Simulation summary

strontium ruthenium tantalum oxide SrRuTaO6 in P312
functional: r²SCAN
remark: without LO-TO splitting
highest-frequency Γ mode without LO–TO splitting: 734 cm⁻¹

LiCoC2O6 in R-3
functional: GGA-PBEsol
remark: without LO-TO splitting
highest-frequency Γ mode without LO–TO splitting: 1431 cm⁻¹

AgHgSbSe2 in P21/m
functional: r2SCAN+rVV10
remark: has imaginary modes; without LO-TO splitting
highest-frequency Γ mode without LO–TO splitting: 218 cm⁻¹

Cd3HgS2Te2 in Pmm2
functional: r²SCAN
remark: without LO-TO splitting
highest-frequency Γ mode without LO–TO splitting: 259 cm⁻¹

Hf2NS in P63/mmc
functional: GGA-PBEsol
remark: without LO-TO splitting
highest-frequency Γ mode without LO–TO splitting: 558 cm⁻¹

LiAgS in Cmme
functional: GGA-PBEsol
remark: without LO-TO splitting
highest-frequency Γ mode without LO–TO splitting: 388 cm⁻¹

BaIrAsO6 in P312
functional: GGA-PBEsol
remark: without LO-TO splitting
highest-frequency Γ mode without LO–TO splitting: 705 cm⁻¹

intermetallic YSc2Pd3 in P4/mmm
functional: PET-OMat-S (machine-learned potential)
remark: without LO-TO splitting
highest-frequency Γ mode without LO–TO splitting: 231 cm⁻¹

potassium lithium fluoride KLi2F3 in Immm
functional: r²SCAN
remark: without LO-TO splitting
highest-frequency Γ mode without LO–TO splitting: 490 cm⁻¹

3R-molybdenum disulfide in R3m, at 1 GPa
functional: GFN1-xTB (tight binding)
remark: doubtful: it relaxed to a cell whose proportions differ from the given one's by over 8%; without LO-TO splitting
highest-frequency Γ mode without LO–TO splitting: 407 cm⁻¹
lab value: MoS2 (P63/mmc) at ambient pressure: highest zone-centre phonon = 470 cm⁻¹ (300 K, infrared reflectivity)

Ga3AlP2Sb2 in Cmm2, +3% uniaxial strain along [001]
functional: GGA-PBEsol
remark: without LO-TO splitting
highest-frequency Γ mode without LO–TO splitting: 382 cm⁻¹

intermetallic Co3Sn4 in R-3m
functional: GGA-PBEsol
remark: without LO-TO splitting
highest-frequency Γ mode without LO–TO splitting: 192 cm⁻¹